Simulation summary

r²SCAN run on ordered Hf₀.₅Zr₀.₅CoSb in No. 6 finished: theoretical bandgap energy = 1.2 eV
r²SCAN run on AlVB in No. 63 (remark: the magnetic order is undecided) finished: largest atomic magnetic moment = 0.20 μ_B, J_s = 0.09 T, magnitude of the spin polarization at the Fermi level = 30 %, energy by which FM order is favored over the best competing order = 0.0 meV per magnetic atom
r2SCAN+rVV10 run on Bi₅InHg₂ in No. 8 (remark: metallic, and in good metals electrons carry most of the heat) finished: K/μ = 5.00, longitudinal speed of sound = 2.12 km/s, transverse wave speed c_T = 0.84 km/s, average elastic wave velocity v_m = 0.95 km/s, Debye temperature θ_D = 91 K, minimum lattice thermal conductivity = 0.22 W/m-K
r²SCAN run on Zr₇Ba₂O₁₆ in No. 148, (112̄3) surface plane, top layer 2 O, then 3 O, from the bulk band edges finished: surface electron affinity = 2.1 eV
r²SCAN run on hexagonal La2O3 in P-3m1, Ge on La's site next to interstitial O (remark: the host may rearrange around Ge_La–O_i(-3)) finished: metastable (3-/2-) level relative to the valence band maximum = 2.17 eV
r2SCAN+rVV10 run on OsRbBr₆ in No. 166 finished: E_form = -0.7 eV per atom
optPBE-vdW run on Sn₃Se₄Te₂ in No. 12 finished: E_form = -0.2 eV per atom
HSE run on Bi₂MgSrCs₂ in No. 115, neutral bismuth self-interstitial (Biᵢ), 24-atom cell finished: theoretical largest eigenvalue gap in the neighborhood of the Fermi level = 0.315 eV, theoretical energy of the lowest unoccupied state relative to the highest occupied state = 0.311 eV, total magnetic moment per cell = 1 μ_B, maximum atom-resolved spin moment = 0.189 μ_B
r2SCAN+U+rVV10 run on CrMgRbCl₆ in No. 149 finished: VB effective density of states at 300 K = 3.3e+20 cm⁻³, separation of the two highest valence bands in the VBM spin channel = 0.07 eV, energy offset to the valence-band maximum of the other spin channel = 0.36 eV
HSE run on ordered Ba₀.₅Sr₀.₅AmO₃ in No. 11 finished: theoretical minimum direct band gap = 2.69 eV
r2SCAN+rVV10 run on As₂SeS₂ in No. 14, (101) surface plane, top layer half a layer of As₂S₂, then AsSeS finished: specific surface energy = 0.4 J m⁻²
r2SCAN+rVV10 run on Bi₂SnZn in No. 122, (102) surface plane finished: workfunction = 4.3 eV
r²SCAN run on ZnIrTi₂ in No. 123 finished: orbital-resolved DOS at E_F for Ti 3d (eV⁻¹ per Ti atom) = 1.02, orbital-resolved DOS at E_F for Ir 5d (eV⁻¹ per Ir atom) = 0.59, orbital-resolved DOS at E_F for Zn 3d (eV⁻¹ per Zn atom) = 0.009
r²SCAN run on Ir₄AgS₈ in No. 12 finished: volume-specific absorption cross-section σ_abs/V of a small sphere in H₂O (400–700 nm) = 6.6 μm²/μm³, volume-specific absorption cross-section σ_abs/V of a small sphere in H₂O (700–1350 nm) = 3.1 μm²/μm³
r²SCAN run on Ta3Mo on amorphous Al2O3 (remark: a learned potential made the glass; this method failed a lab check: effective work function on HfO₂) finished: eWF = 3.837 eV
r²SCAN run on PaCuGeO in P4/nmm finished: orbital-resolved DOS at E_F for Pa 6d (eV⁻¹ per Pa atom) = 0.078, orbital-resolved DOS at E_F for Pa 5f (eV⁻¹ per Pa atom) = 0.66, orbital-resolved DOS at E_F for Cu 3d (eV⁻¹ per Cu atom) = 0.041, orbital-resolved DOS at E_F for Ge 4s (eV⁻¹ per Ge atom) = 0.002, orbital-resolved DOS at E_F for Ge 4p (eV⁻¹ per Ge atom) = 0.072, orbital-resolved DOS at E_F for O 2p (eV⁻¹ per O atom) = 0.005
DFT-LDA run on cubic Laves phase Cr₂Ta (remark: doubtful: it includes the strain energy of another functional's geometry) finished: E_form = -0.1 eV per atom; vs measured: formation enthalpy = -26.99 kJ/mol, or -0.09323 eV/atom (298 K, heat capacity combined with earlier thermochemical measurements)
GGA-PBEsol run on Al₃Co₂Rh in No. 123 finished: theoretical bandgap energy = 0.0 eV
HSE06 + SOC run on Ga₂SrAs₂ in No. 10 finished: S_undoped(600 K) = -290 μV/K, S_undoped(900 K) = -175 μV/K
r²SCAN run on Ru₄Zr₃Sc in No. 166, (101̄0) surface plane, 3.9 Å film finished: specific surface energy = 2.5 J m⁻²
r²SCAN run on Ca2Ni3Si2 in C2/m finished: resistivity × MFP, worst axis = 76.6 ×10⁻¹⁶ Ω m²
r2SCAN with HSE06 band edges run on AlYTeO₆ in No. 163, aluminum vacancy (V_Al), in the growth that favours it most finished: defect formation energy ΔH_D,q (q = +2, E_F = E_V) = 3.58 eV, defect formation energy ΔH_D,q (q = +1, E_F = E_V) = 4.77 eV, defect formation energy ΔH_D,q (q = -1, E_F = E_V) = 8.14 eV, defect formation energy ΔH_D,q (q = -2, E_F = E_V) = 10.07 eV, defect formation energy ΔH_D,q (q = -3, E_F = E_V) = 12.67 eV
r2SCAN+rVV10 run on ZrCs₂IBr₅ in No. 107 finished: convex hull distance ΔE_hull = 7 meV atom⁻¹, atomization energy per atom = 3.67 eV per atom, mass per unit volume = 4.46 g/cm^3, ΔE_f with SOC = -1.838 eV per atom
r²SCAN run on LuFe4B in P6/mmm finished: shear elastic modulus = 93 GPa, Young's modulus E = 234 GPa
MS1 run on Co₇Ge in No. 25 (remark: doubtful: it includes the strain energy of another functional's geometry) finished: E_form = -0.1 eV per atom
HSE run on Ba2La4CuPtO10 in Cmmm finished: theoretical bandgap energy = 3.3 eV
r2SCAN + SOC run on Ag₂SrSiSe₄ in No. 23, negative charge carriers (e⁻) (remark: The undoped crystal's own electrons and holes change the coefficient by 10 μV/K or more up to 10¹⁸ per cm³ at 900 K, and the second set's often at heavier doping and lower temperature too. Those values hang on the gap, and on giving electrons and holes the same relaxation time. r2SCAN usually makes a gap too narrow. HSE06 gives these bands a gap of 0.97 eV) finished: Seebeck coefficient (1e+18 cm⁻³ doping, 300 K) = -310 μV/K, Seebeck coefficient (1e+19 cm⁻³ doping, 300 K) = -134 μV/K, Seebeck coefficient (1e+20 cm⁻³ doping, 300 K) = -38 μV/K
r2SCAN+rVV10 run on ordered K₀.₅Na₀.₅Br in No. 166 finished: magnitude of C_Q(Na) = 0.461 MHz, highest NQR transition frequency for Na = 0.230 MHz, EFG tensor eigenvalue V_zz for Br = -0.30 ×10²¹ V/m², asymmetry parameter of the electric field gradient at Br = 0.00, magnitude of C_Q(Br) = 2.20 MHz, highest NQR transition frequency for Br = 1.10 MHz
r2SCAN+rVV10 run on CrBiS₂ in No. 11 finished: Cr–S nearest-neighbor distance = 2.39 Å, Bi–S nearest-neighbor distance = 2.79 Å
r2SCAN+rVV10 run on GdRbSe₂ in No. 166, at 600 K finished: κ_L = 1.6 W/m-K, isotopically pure lattice thermal conductivity = 1.6 W/m-K, polycrystalline lattice thermal conductivity (100 nm grain size) = 1.4 W/m-K, lattice thermal diffusivity α_L = 1.2 mm²/s, C_V/V = 1.34 MJ/(m³ K), anharmonic linewidth/frequency (heat-capacity-weighted, %) = 2.8
r2SCAN with HSE06 band edges run on fergusonite terbium tantalate, substitutional praseodymium impurity at the terbium site (Pr_Tb), in the growth that favours it most finished: defect formation energy ΔH_D,q (q = 0, E_F = E_V) = 0.13 eV
r2SCAN+rVV10 with HSE06 band edges run on NiAl(111) (Pm3̄m) on top of La₄Ti₃O₁₂(011̄2) (R3̄) (remark: this method failed a lab check: a barrier's change between two metals on one substrate) finished: electron barrier height = 0.475 eV, hole barrier height = 4.02 eV